Simulation summary

ordered Cd₀.₂Mg₀.₈O (I-4m2), +4.5% [001]/[100] shear strain
functional: DFT (PBEsol)
lowest optical phonon frequency at Γ (imaginary shown as negative): 77.16 1/cm
mean high-frequency relative permittivity: 3.611
orientationally averaged refractive index in the long-wavelength limit: 1.900

ordered Sn₀.₁₂₅Ge₀.₁₂₅Si₀.₇₅ (P-42m), under biaxial strain of +1.2% in the (001) plane
functional: DFT (PBEsol)
remark: without LO-TO splitting
highest Γ-point phonon frequency: 460 1/cm

YMnSn2 (Pbam)
functional: r2SCAN meta-GGA
g(EF): 0.47 per eV per atom

Rh4CuAl3 (Pmmm)
functional: r2SCAN meta-GGA
optical reflectivity R at 450 nm: 50 %
optical reflectivity R at 550 nm: 55 %
optical reflectivity R at 633 nm: 55 %
optical reflectivity R at 650 nm: 55 %

RuO₂H (P2₁)
functional: r2SCAN+DMFT at 600 K
resistivity change with the assumed scattering rate scaled by 0.1: 78 %

CdC₅ONH₅Cl₂ (C2/c)
functional: r2SCAN+rVV10 and r2SCAN
Fröhlich coupling constant α for electrons: 8.73
hole polaron coupling constant (Froehlich alpha): 7.04
average longitudinal optical (LO) phonon energy: 27 meV

NaCa2IO6 (P21/c), Li on Ca's site
functional: r2SCAN with HSE06 band edges
remark: further charges may be stable
zero-phonon transition energy for electron capture by the q = 0 defect: 3.29 eV
structural relaxation energy after a defect of charge 0 captures an electron: 1.38 eV
average phonon energy for electron capture in charge state 0: 56 meV
lower bound on the Huang–Rhys factor S for electron capture in charge state 0: 24.8
classical ΔEb for nonradiative electron capture at charge 0: 0.66 eV
emission peak energy for radiative electron capture in charge state 0: 1.90 eV

Y₂Mo₄O₁₅ (P2₁/c), N at the O position, site multiplicity 4, Wyckoff letter e, coordinates 0.26 0.64 0.38
functional: r2SCAN with HSE06 band edges
remark: further charges may be stable
transition level ε(0/2+) measured from the VBM: 2.08 eV
transition level ε(0/2+) measured down from the CBM: 2.72 eV
transition level ε(-/0) measured from the VBM: 2.48 eV
transition level ε(-/0) measured down from the CBM: 2.32 eV

Hf₂FeIr₃ (Cmmm)
functional: DFT (PBEsol)
volume per atom: 15 Å³/atom

C12H7Cl4NO2S (P-1)
functional: r2SCAN+rVV10
effective mass of electrons at an angle of 7° to [1−10]: 1.1 m₀
effective mass of electrons at an angle of 7° to [110]: 3.2 m₀
electron m* at 2° relative to the a–b plane normal: 38 m₀

CsK₂PtO₂ (Pnnm)
functional: HSE06 hybrid DFT
maximum magnitude of the atomic-sphere moment μ(Pt): 0.43 Bohr magnetons
maximum magnitude of the atomic-sphere moment μ(O): 0.20 Bohr magnetons

Pr₅Sn₂Te₂ (I4/mmm)
functional: r2SCAN meta-GGA
remark: 4f moments left out; the magnetic order is undecided
net magnetization: 0.1 μB per atom

YTiN2 (R-3m)
functional: RPA@r2SCAN
ΔEf: -1.7 eV atom⁻¹

Ni₂Cu₃Au₄ (C2/m)
functional: r2SCAN meta-GGA
g(EF): 0.43 per eV per atom

SrAgSb₂ (Pnma)
functional: r2SCAN+rVV10
density of states at the Fermi level with spin-orbit coupling: 0.52 per eV per atom

HfZr2 (P6/mmm), -1.5% biaxial strain in the (0001) plane, other dimensions held
functional: AM05
lowest optical phonon frequency at Γ (imaginary shown as negative): 84.98 1/cm

Al3InAs4 (P-43m), at 1.5 GPa
functional: GLLB-SC
computed lowest direct bandgap: 2.461 eV

C₄H₁₂CaO₁₀ (P-1), N at the O position, 2i site at (0.18, 0.52, 0.41)
functional: r2SCAN+rVV10 with HSE06 band edges
remark: further charges may be stable
zero-phonon transition energy for electron capture by the q = 0 defect: 3.71 eV
structural relaxation energy after a defect of charge 0 captures an electron: 1.80 eV
average phonon energy for electron capture in charge state 0: 128 meV
lower bound on the Huang–Rhys factor S for electron capture in charge state 0: 14.1
emission peak energy for radiative electron capture in charge state 0: 1.91 eV

ZnAlF₆ (R-3)
functional: r2SCAN meta-GGA
Al quadrupolar coupling constant CQ (absolute value): 0.173 MHz
highest ν_NQR(Al): 0.052 MHz
Vzz(F): 12.0 ×10²¹ V/m²
ηQ(F): 0.50

Ba₂GeTe₂Se₂ (P2₁/m)
functional: r2SCAN+rVV10
remark: without LO-TO splitting
highest Γ-point phonon frequency: 272 1/cm

MoCu6 (R-3)
functional: r2SCAN meta-GGA
net magnetization: 0.1 μB per atom

SrRu₃O₉ (P2₁/m), temp. 300 K
functional: r2SCAN meta-GGA
upper cut-off frequency enclosing 50% of the integrated spectral thermal conductivity κ(ω): 70 1/cm
upper cut-off frequency enclosing 90% of the integrated spectral thermal conductivity κ(ω): 188 1/cm

Ba2AuZn4Al3 (P-4m2)
functional: r2SCAN meta-GGA
density of states at the Fermi level with spin-orbit coupling: 0.42 per eV per atom

HS2IO8 (P21/c)
functional: r2SCAN+rVV10
energy spacing of the two uppermost valence bands: 0.00 eV

Ca₈AuSb₅ (I-4)
functional: r2SCAN+rVV10
computed energy band gap: 0.9 eV

L10 PdAg
functional: r2SCAN meta-GGA
calculated density: 11.12 g/cm^3
formation energy with respect to competing phases: 16 meV per atom
cohesive energy Ec: 3.55 eV atom⁻¹
N(EF): 0.37 per eV per atom

Pt₂AuBi₈ (C2/m)
functional: r2SCAN+rVV10
g(EF): 0.46 per eV per atom

TaIrCuIn (F-43m)
functional: SCAN
me*: 1.18 m₀

Y2InN (Cmcm)
functional: r2SCAN meta-GGA
N_4d(EF) of Y in states/(eV·Y atom): 0.45
N_5s(EF) of In in states/(eV·In atom): 0.016
N_5p(EF) of In in states/(eV·In atom): 0.20
N_2p(EF) of N in states/(eV·N atom): 0.044

ordered CdSe₀.₂Te₀.₈ (I-4)
functional: r2SCAN meta-GGA
harmonic average of the effective mass of holes over crystal directions: 0.213 m₀

CaAgSb (Pnma), temp. 300 K
functional: r2SCAN meta-GGA
phononic part of the thermal conductivity: 0.60 W/m-K
lattice thermal conductivity without isotope scattering: 0.61 W/m-K
phonon thermal conductivity for a grain size of 100 nm: 0.51 W/m-K
phonon thermal diffusivity Dph: 0.37 mm²/s
ρc_v: 1.61 MJ/(m³ K)
heat-capacity-weighted relative anharmonic linewidth (% of phonon frequency): 6.0
observed: thermal conductivity = 0.59 W/(m K) (polycrystal, 98% dense, 300 K, less the electrons' part, laser flash with Dulong-Petit heat capacity)

La₂Pd₈P (Amm2)
functional: r2SCAN meta-GGA
product of resistivity and electron mean free path along the least favourable axis: 41.8 ×10⁻¹⁶ Ω m²